First-principles data

BiAsSe<sub>2</sub>Te (#11), under an applied pressure of 3 GPa | HSE06+D3(BJ) | calculated direct gap E<sub>g</sub>,dir: 0.435 eV
anti-Ruddlesden–Popper Ba<sub>4</sub>As<sub>2</sub>O | r2SCAN+rVV10 | E<sub>hull</sub>: 0.0 meV/atom | cohesive energy per atom: 4.36 eV atom⁻¹ | mass per unit volume: 5.23 g/cm3
Hf4NiIr3 (I4/mmm) | r2SCAN meta-GGA | mean atomic volume: 17 Å3/atom
Mn<sub>2</sub>Ti<sub>3</sub>N<sub>5</sub> (#71) | r2SCAN meta-GGA | mean atomic volume: 9 Å3/atom
rock-salt CaO (Fm-3m), S on O's site, in the growth that favours it most | r2SCAN with HSE06 band edges | formation energy at the VBM for charge state 0: 2.07 eV
rock-salt lanthanum mononitride (#225), (210) surface, LaN termination above LaN | r2SCAN meta-GGA | outward displacement of the outermost La atoms relative to the slab centre: -0.12 Å | outward displacement of the outermost N atoms relative to the slab centre: -0.36 Å
MgSe2 (Pnnm), (010) surface, ending in Se over Mg, from the bulk band edges | HSE06 hybrid DFT | surface ionization potential (IP): 5.8 eV
MgNi (#227) | r2SCAN meta-GGA | Ni 3d contribution to N(E<sub>F</sub>) in states per eV per Ni atom: 1.01
3R-copper(I) ferrite | r2SCAN+D3 | Fe spin moment: 3.85 Bohr magnetons; vs expt.: ordered moment = 4.4 μB (for Fe, by neutron diffraction)
Na2Sr3CeO6 (C2/m) | r2SCAN shifted to the HSE06 gap | absorption threshold for vertical transitions at α = 1 μm⁻¹: 4.54 eV | calculated excess of the optical onset over the energy gap: 0.33 eV | absorption threshold for vertical transitions at α = 10 μm⁻¹: 4.60 eV | 589 nm absorption coefficient due to k-conserving transitions: 0.00 per μm | photovoltaic efficiency limit of a 0.5 μm film from direct optical transitions: 0.0 %
Zn<sub>2</sub>Si<sub>2</sub>SbAs<sub>3</sub> (#5), point defect Al<sub>Si</sub>, at the chemical potential limit most favorable to the defect | r2SCAN with HSE06 band edges | defect formation energy at mid-gap: -0.07 eV
C<sub>14</sub>H<sub>14</sub>IN<sub>3</sub>O<sub>3</sub>S (#2) | r2SCAN+rVV10 | E<sub>hull</sub>: 273 meV/atom | cohesive energy per atom: 4.82 eV atom⁻¹ | mass per unit volume: 1.93 g/cm3 | spin-orbit-corrected formation energy per atom: -0.149 eV atom⁻¹
HfTiCN (#160), dilute Cu solute | r2SCAN meta-GGA | E<sub>sol</sub>(Cu): 2.20 eV | solution energy of Cu referenced to its chemical potential at saturation: 2.20 eV | ΔV<sub>rel</sub>(Cu): -1.6 Å³ | ΔH<sub>sol</sub>(saturation) − ΔH<sub>sol</sub>(elemental reference): 0.00 eV
C<sub>4</sub>H<sub>15</sub>NO<sub>12</sub>Si<sub>5</sub> (#4) | r2SCAN+rVV10 | E<sub>hull</sub>: 57 meV/atom | cohesive energy per atom: 4.95 eV atom⁻¹ | mass per unit volume: 1.96 g/cm3
Y<sub>2</sub>BeO<sub>4</sub> (#62) | HSE06 hybrid DFT | HSE06 lattice thermal conductivity in the a direction at 300 K from the phonon BTE: 3.44 W m⁻¹ K⁻¹ | HSE06 phonon thermal conductivity in the b direction at 300 K from Boltzmann transport theory: 4.87 W m⁻¹ K⁻¹ | HSE06 lattice thermal conductivity κ<sub>lat</sub> in the c direction at 300 K from the phonon Boltzmann equation: 3.60 W m⁻¹ K⁻¹ | phonon mean free path at 50% cumulative lattice thermal conductivity at 300 K (BTE, HSE06): 28.0 nm | average isotopically pure lattice thermal conductivity at 300 K (BTE, HSE06): 3.98 W m⁻¹ K⁻¹ | relative contribution of four-phonon processes to the scattering of heat-carrying modes at 300 K, from the Boltzmann transport equation with HSE06: 13.0 %
triclinic ruthenium tetraphosphide, (111) surface, P termination above P and Ru, from the bulk band edges | HSE06 hybrid DFT | surface electron affinity (EA): 3.7 eV
BaWO<sub>4</sub> (barium tungsten oxide) (#11) | r2SCAN meta-GGA | average Bader charge of Ba: 1.67 e | average Bader charge of W: 3.05 e | average Bader charge of O: -1.18 e
RuO<sub>4</sub> (ruthenium tetraoxide) (#15) | DFT-LDA | calculated band gap E<sub>g</sub>: 2.3 eV
YIrAs (#109), 193Ir Mössbauer spectrum | r2SCAN meta-GGA | δ(Ir) relative to metallic Ir: 0.32 mm/s
W2CuYO8 (P-1, #2) | r2SCAN meta-GGA | wavenumber of the highest-lying longitudinal polar phonon: 917 cm⁻¹
La<sub>3</sub>Ni<sub>4</sub>In<sub>4</sub> (#71) | r2SCAN meta-GGA | mean Bader atomic volume of lanthanum: 22.7 Å³ | mean Bader atomic volume of nickel: 19.2 Å³ | mean Bader atomic volume of indium: 22.3 Å³
Bi2AlTi6 (P-62m, #189) | r2SCAN meta-GGA | mean imaginary part of the interband dielectric function from 800 to 2500 nm: 41
Hf<sub>4</sub>MoGe<sub>3</sub> (#140) | r2SCAN meta-GGA | plasma frequency: 2.75 eV | root mean square (RMS) electron velocity on the Fermi surface: 3.92 ×10⁵ m/s | product of electrical resistivity ρ and carrier mean free path λ: 27.7 ×10⁻¹⁶ Ω m² | minimum plasma frequency: 2.48 eV | maximum plasma energy ħω_p: 3.22 eV | product of bulk resistivity and mean free path (ρ<sub>0λ</sub>) along the optimal axis: 20.7 ×10⁻¹⁶ Ω m²
Mg<sub>5</sub>ZnO<sub>6</sub> (#12) | HSE06 with spin-orbit coupling where it matters, at 300 K | conduction-band DOS effective mass from HSE06: 0.35 mₑ
YBi(PO4)2 (I-4m2), O vacancy, site 8i at 0.32 0 0.1 | r2SCAN with HSE06 band edges (remark: further charges may be stable) | PL band width W(300 K) for hole capture by the -1 state: 0.72 eV
Ag<sub>3</sub>ZrF<sub>7</sub> (#8) | r2SCAN meta-GGA | frequency of the strongest Raman-active phonon: 546 cm⁻¹ | percentage share of the strongest Raman line in the spectrum's area: 19 | scattering efficiency of the strongest Raman line: 43 ×10⁻⁹ per cm per sr | total Raman scattering efficiency S: 230 ×10⁻⁹ per cm per sr | average high-frequency dielectric constant ε<sub>∞</sub>: 2.95
Rb<sub>3</sub>Sr<sub>2</sub>NpSe<sub>6</sub> (#12), 237Np Mössbauer spectrum | r2SCAN+rVV10 | isomer shift at Np nuclei (NpAl<sub>2</sub> standard): -12 mm/s
CdCN2 (R-3m), at 300 K | r2SCAN meta-GGA | lattice heat conductivity: 6.9 W m⁻¹ K⁻¹ | κ<sub>L</sub> (isotopically pure): 7.0 W m⁻¹ K⁻¹ | κ<sub>ph</sub> with boundary scattering for 100 nm grains: 4.7 W m⁻¹ K⁻¹ | thermal diffusivity of the lattice: 3.2 mm²/s | ρc_v: 2.18 MJ/(m³ K) | anharmonic linewidth/frequency (heat-capacity-weighted, %): 4.6
Fm-3m Al(100) on Pm-3m KZnF3(100) | r2SCAN+rVV10 | minimum atom–atom distance between film and substrate: 2.20 Å | interfacial dipole energy: 0.389 eV
In<sub>2</sub>B<sub>2</sub>AsSb<sub>3</sub> (#115) | PET-OMAD-S (machine-learned potential) | mean atomic volume: 24 Å3/atom
HfIn<sub>4</sub>C<sub>4</sub> (#164) | r2SCAN meta-GGA | bulk modulus B<sub>0</sub>: 123 GPa
La8Zn2In (C2/m) | r2SCAN meta-GGA | average Bader charge of La: 0.61 e | average Bader charge of Zn: -1.59 e | average Bader charge of In: -1.72 e